Computed values

mTASK predicts that a sheet of AsClSe (No. 186) (2-layer) (remark: doubtful) has a surface ionisation energy of 7.02 eV.
DFT-HSE06 predicts that a (100)-oriented Cs2O12SrV4 surface (No. 123) (terminated by half a layer of CsSr over 4 O, from the bulk band edges) has a surface ionisation energy of 5.57 eV.
DFT-HSE06 gives a (10-10)-oriented CrO6TbTe surface (No. 163) (terminated by Cr (out of CrTe) over half a layer of O, half a layer of O, Te (out of CrTe) and Tb2O4, from the bulk band edges) (remark: 4f levels left out) a surface ionisation energy of 6.76 eV.
DFT-HSE06 predicts that a (10-10)-oriented F3La surface (No. 194) (terminated by half a layer of F over LaF2, from the bulk band edges) has a surface ionisation energy of 9.58 eV. In the lab, F3La (P-3c1) shows a surface ionisation energy of 11.7 eV (film, ultraviolet photoemission threshold).
DFT-r2SCAN predicts that the (10-1) surface of BaBi2S4 (C2/c) has a surface ionisation energy of 5.42 eV.
DFT-HSE06 predicts that a (0001)-oriented Mo2S3Se surface (No. 187) (terminated by S over Mo, S and Se, from the bulk band edges) has a surface ionisation energy of 5.65 eV.
DFT-r2SCAN gives the (010) surface of Lu2O2(O2) (C2/m) (ending in LuO2 over LuO2, from the bulk band edges) a surface ionisation energy of 4.85 eV.
r2SCAN+rVV10 predicts that the (001) surface of InBF4 (Pnma) has a surface ionisation energy of 6.87 eV.
DFT-r2SCAN predicts that the (010) surface of BiCuPdS3 (P212121) (ending in BiCuPdS3 over BiCuPdS3, pattern: 1 of 2 that end so, from the bulk band edges) has a surface ionisation energy of 5.36 eV.
r2SCAN+U predicts that a (010)-oriented Fe3O14P4Sr surface (No. 14) (terminated by O (out of FeO2) over O, P, O, FeO (out of FeO2) and O, from the bulk band edges) has a surface ionisation energy of 7.26 eV.
DFT-r2SCAN predicts that a (010)-oriented Al2CoO8Te surface (No. 65) (9.5 Å thick) has a surface ionisation energy of 7.57 eV.
DFT-r2SCAN gives a (010)-oriented CuGeNO surface (No. 26) (20.2 Å thick) a surface ionisation energy of 5.64 eV.
DFT-r2SCAN predicts that a (11-20)-oriented CaO8Zn7 surface (No. 156) (terminated by O over Zn4O2, from the bulk band edges) has a surface ionisation energy of 6.41 eV.
DFT-HSE06 predicts that a (110)-oriented Ca6MoO8 surface (No. 139) (terminated by O over Ca4O2, from the bulk band edges) has a surface ionisation energy of 2.88 eV.
HLE16 gives the (010) surface of Cs2BaCd2Se4 (C2/m) (6.7 Å film) a surface ionisation energy of 4.16 eV.
optB88-vdW gives a sheet of NiS2 (No. 14) (2-layer) a surface ionisation energy of 5.19 eV.